DFT results

With r2SCAN+rVV10, we obtain for C6H15N3O9 (P21) a mean atomic volume of 7.9 Å3/atom. Experiment gives it a volume of 8.34 Å³/atom (293 K, diffraction).
With r2SCAN meta-GGA, we obtain for RaNiO3 (R-3m) a mean atomic volume of 13.4 Å3/atom.
Calculations on Zr5AgIn4 (P4/mmm) with r2SCAN meta-GGA yield a mean atomic volume of 21.5 Å3/atom.
Calculations on Sc2AgAu2 (P4/mbm) with r2SCAN meta-GGA yield a mean atomic volume of 19.7 Å3/atom.